First-principles data

DFT-r2SCAN gives CoLi3H6 (C2/m) a computed lowest direct bandgap of 2.91 eV.

DFT-HSE06 gives CdF2 (cadmium fluoride) (P4_2/mnm) a computed lowest direct bandgap of 4.97 eV. When CdF2 (Fm-3m) is measured, the smallest direct gap is 8.4 eV.